ordered ThTe1.5Se0.5 (P21/m) was studied in r2SCAN+rVV10, where its magnetic moment equals 0.00 Bohr magnetons per atom. Within r2SCAN meta-GGA, thulium(III) sulfide (P-62m) (remark: 4f moments left out) is found to have a magnetic moment of 0.00 Bohr magnetons per atom. Within PBEsol+SOC, Ca2CrO4 (I4/mmm) (+4.5% shear strain between [110] and [001]) is found to have a magnetic moment of 0.27 Bohr magnetons per atom. MoC3OS2Cl7 (Pc) was studied in r2SCAN+U+rVV10, where its magnetic moment equals 0.07 Bohr magnetons per atom. RbCrF6 (R-3) (-3.6% biaxial strain in the (0001) plane) was studied in HSEsol, where its magnetic moment equals 0.12 Bohr magnetons per atom. Within r2SCAN+U, KNp4O12 (C2/m) is found to have a magnetic moment of 0.00 Bohr magnetons per atom. ordered Mg2In2.5Ga0.5 (P-1) was studied in r2SCAN meta-GGA, where its magnetic moment equals 0.00 Bohr magnetons per atom. Within r2SCAN+U, MnTeO4 (I41md) (remark: the magnetic order is undecided) is found to have a magnetic moment of 0.77 Bohr magnetons per atom. Within r2SCAN meta-GGA, Fe4P6ON12 (I-43m) is found to have a magnetic moment of 0.00 Bohr magnetons per atom. Within PBE0, vaterite-type lutetium borate (C2/c) is found to have a magnetic moment of 0.00 Bohr magnetons per atom. Cr6Ni16Si7 (Fm-3m) was studied in r2SCAN meta-GGA, where its magnetic moment equals 0.28 Bohr magnetons per atom. Na6Ni3MnSb2O12 (P2) was studied in r2SCAN+U, where its magnetic moment equals 0.12 Bohr magnetons per atom. Within r2SCAN+U, Li2MnTi3O8 (P31c) (remark: the magnetic order is undecided) is found to have a magnetic moment of 0.36 Bohr magnetons per atom. MoIrAl3 (P213) was studied in r2SCAN meta-GGA, where its magnetic moment equals 0.00 Bohr magnetons per atom. Within r2SCAN meta-GGA, Y2AgCuO4 (C2/m) is found to have a magnetic moment of 0.00 Bohr magnetons per atom. ordered AgGa0.5Al0.5Se2 (I-4) was studied in HSE06 hybrid DFT, where its magnetic moment equals 0.00 Bohr magnetons per atom. Within r2SCAN+rVV10, K2AgAs (Cmcm) is found to have a magnetic moment of 0.00 Bohr magnetons per atom. half-Heusler YNiSb was studied in HSEsol, where its magnetic moment equals 0.00 Bohr magnetons per atom. Within r2SCAN meta-GGA, GdNiAl4Ge2 (R-3m) is found to have a magnetic moment of 0.00 Bohr magnetons per atom. Experiment gives GdNiAl4Ge2 (R-3m) a saturation moment per atom of 0.8413 μB (polycrystal, in a saturating field, 3 K, VSM magnetisation at 80 kOe). TiV7O12 (P1) was studied in r2SCAN meta-GGA, where its magnetic moment equals 0.00 Bohr magnetons per atom. BaNi2(AsO4)2 (R-3) was studied in r2SCAN+U, where its magnetic moment equals 0.00 Bohr magnetons per atom. BaSr3Pd (Pm-3m) was studied in r2SCAN meta-GGA, where its magnetic moment equals 0.07 Bohr magnetons per atom. Within HSE06+D3, Li4Be2P2Se (P-3m1) is found to have a magnetic moment of 0.00 Bohr magnetons per atom. Ir3CuGa6 (P3m1) was studied in r2SCAN meta-GGA, where its magnetic moment equals 0.00 Bohr magnetons per atom.